First-principles data

1. G-La2Si2O7 [P21/c, no. 14], free holes: HSE06+SOC (remark: The holes are so heavy that they may hop rather than move in bands, which the calculation assumes) thermopower at room temperature for a doping level of 1e+18 cm⁻³ 746 μV K⁻¹, thermopower at room temperature for a doping level of 1e+19 cm⁻³ 548 μV K⁻¹, thermopower at room temperature for a doping level of 1e+20 cm⁻³ 349 μV K⁻¹, thermopower at room temperature for a doping level of 1e+21 cm⁻³ 146 μV K⁻¹
2. CsLi3Ta4O12 [Im-3, no. 204]: DFT (PBEsol) photon energy at which the absorption coefficient reaches 10 μm⁻¹ 2.974 eV, spectral reflectance at 589 nm 20.79 %, real refractive index (589 nm) 2.676, k (589 nm) 0.000, real refractive index (193 nm) 1.449, k (193 nm) 1.492
3. ScCuGe [P-62m], holes: HSE06+SOC thermopower at 900 K for a doping level of 1e+18 cm⁻³ -15 μV K⁻¹, thermopower at 900 K for a doping level of 1e+19 cm⁻³ -15 μV K⁻¹, thermopower at 900 K for a doping level of 1e+20 cm⁻³ -13 μV K⁻¹, thermopower at 900 K for a doping level of 1e+21 cm⁻³ 26 μV K⁻¹
4. Y6GeSe2S3 [C2/m]: DFT (r2SCAN) real permittivity ε′ at 633 nm 1.1, optical dielectric constant (imaginary part, 633 nm) 3.0
5. BiCuOSe [P4/nmm]: DFT (r2SCAN) magnitude of e²qQ/h at the Cu site 4.64 MHz, highest NQR transition frequency for Cu 2.32 MHz, electric field gradient Vzz at O -0.16 ×10²¹ V/m², electric field gradient asymmetry η at the oxygen nucleus 0.00, magnitude of e²qQ/h at the O site 0.099 MHz, highest NQR transition frequency for O 0.030 MHz
6. Cd4HgZn3Se8 [P3m1, no. 156], neutral vacant cadmium site (site 4 of 4), 48-site supercell: DFT (r2SCAN) average outward relaxation of the first-neighbor shell around the defect -0.272 Å, greatest distance moved by any host atom 0.306 Å
7. Ni2Pd8Zn [C2/m]: DFT (r2SCAN) E_f -0.12 eV per atom
8. Sc3Rh2In4 [P-6, no. 174]: DFT (r2SCAN) wavelength of the dip in R(λ) 400 nm, R_min at the reflectivity dip 47 %
9. SrAuSi3 [I4mm, no. 107]: DFT (r2SCAN) real permittivity ε′ at 633 nm 8.3, optical dielectric constant (imaginary part, 633 nm) 22
10. L10 FePt, +3% shear deformation between [110] and [001]: DFT-LDA magnetic moment per atom 1.54 μB/atom [measured: unstrained FePt (P4/mmm): net moment = 1.7 μB/atom]
11. NiAs-type AlAs: DFT (r2SCAN) F_vib(50 K) 35 meV atom⁻¹, F_vib(100 K) 32 meV atom⁻¹, F_vib(200 K) 16 meV atom⁻¹, F_vib(298 K) -11 meV atom⁻¹, F_vib(600 K) -135 meV atom⁻¹, F_vib(1000 K) -358 meV atom⁻¹
12. NbFe4Zn [F-43m, no. 216]: DFT (r2SCAN) spontaneous magnetization 1.08 T, DOS spin polarization at EF 32 %
13. LaMgGaGe2 [P3m1, no. 156]: DFT (r2SCAN) wavelength of the dip in R(λ) 540 nm, R_min at the reflectivity dip 47 %
14. ZnS [P3m1, no. 156], temperature: 300 K: DFT (r2SCAN) median phonon MFP for thermal transport 260 nm, κ-weighted median phonon speed 2.5 km/s, median lifetime of heat-carrying phonons 94 ps
15. Ga4SnS7 [Pc], Sb on Sn's site, in the growth that favours it most: r2SCAN with HSE06 band edges formation energy at the VBM for charge state +1 -1.16 eV, formation energy at the VBM for charge state 0 1.09 eV, formation energy at the VBM for charge state -1 3.35 eV, formation energy at the VBM for charge state -2 6.11 eV, formation energy at the VBM for charge state -3 8.37 eV
16. MnH2S2 [C2/m]: r2SCAN+rVV10 volume per atom 16.1 Å³ per atom
17. Pd2Si(10-10) [P-62m, no. 189], top layer Pd, then Si: DFT (r2SCAN) change in distance of the outermost Pd atoms from the slab midplane on relaxation -0.19 Å
18. Mg2FeWO6 [P21/c, no. 14]: r2SCAN+U mean Bader charge on magnesium atoms 1.77 e, mean Bader charge on iron atoms 1.50 e, mean Bader charge on tungsten atoms 3.22 e, mean Bader charge on oxygen atoms -1.38 e
19. Fe2Al2Se5 [Cm]: r2SCAN+U+rVV10 E_exf per unit area 15.4 meV/Å^2, E_exf (no vdW term) 2.57 meV/Å^2
20. Ta3In [P4/mmm, no. 123], +2.4% (100) biaxial strain, out-of-plane dimension fixed: rev-vdW-DF2 mean density of states in a window of roughly ±0.2 eV centred on EF 0.571 states/eV per atom, avg. Fermi velocity vF 3.551 10⁵ m/s, elastic strain energy 21.68 meV atom⁻¹, average of the two in-plane principal stresses (tension taken as positive) 7.231 GPa
21. BiScV2O8 [P-3m1, no. 164], free holes: HSE06+SOC highest power factor normalised by the relaxation time at room temperature 18 ×10¹⁰ W/(m K² s), highest power factor normalised by the relaxation time at 600 K 35 ×10¹⁰ W/(m K² s), highest power factor normalised by the relaxation time at 900 K 47 ×10¹⁰ W/(m K² s)
22. Ba6TeS4 [Cmcm, no. 63]: r2SCAN+rVV10 mean Bader charge on barium atoms 1.30 e, mean Bader charge on tellurium atoms -1.49 e, mean Bader charge on sulfur atoms -1.52 e
23. Be3Hg5S6Se2 [P3m1]: hybrid DFT (HSE06) E_f -0.43 eV per atom
24. SrAgP [P63/mmc, no. 194]: HSE06+SOC thermoelectric power of the undoped crystal parallel to the a axis at 600 K 416 μV K⁻¹, thermoelectric power of the undoped crystal parallel to the a axis at 900 K 291 μV K⁻¹
25. Sb3Te [Pmm2], 121Sb Mössbauer spectrum: r2SCAN+rVV10 site-averaged isomer shift δIS (rel. to InSb) -3.26 mm/s
26. B2AsP [I-42d, no. 122]: DFT (r2SCAN) optical dielectric constant 9.12, lattice contribution to the static dielectric constant 0.08, refractive index n 3.02, refractive index anisotropy (Δn) 0.006, below-bandgap Fresnel reflectance 0.253, high-frequency polarizability α∞ 8.80 Å³ per formula unit
27. Hg2As3Br [C2/c, no. 15], free holes: HSE06+SOC highest power factor normalised by the relaxation time at room temperature 16 ×10¹⁰ W/(m K² s), highest power factor normalised by the relaxation time at 600 K 38 ×10¹⁰ W/(m K² s), highest power factor normalised by the relaxation time at 900 K 53 ×10¹⁰ W/(m K² s)
28. La2NiSe [Cmcm]: r2SCAN+rVV10 CIELAB lightness 73, CIELAB a* 0.00, CIELAB b* (+ yellow, − blue) 6, C* value in CIELAB color space 6
29. P-6m2 MoP(0001) on R-3m Bi2Te2S(0001): r2SCAN+rVV10 (remark: this method failed a lab check: work of separation) ideal work of separation (W_sep) 2.24 J/m^2
30. YbIn2O4 [C2/m]: hybrid DFT (HSE06) (remark: 4f levels left out) calculated energy gap 1.91 eV
31. Ba2NpSbS6 [P4/mmm, no. 123]: r2SCAN+rVV10 magnetic moment per atom 0.00 μB/atom
32. Na2AuAs [Cmcm, no. 63]: DFT (r2SCAN) electron effective mass along the c axis 0.080 mₑ, me*[100] 0.47 mₑ, electron mass parallel to the b-axis 0.83 mₑ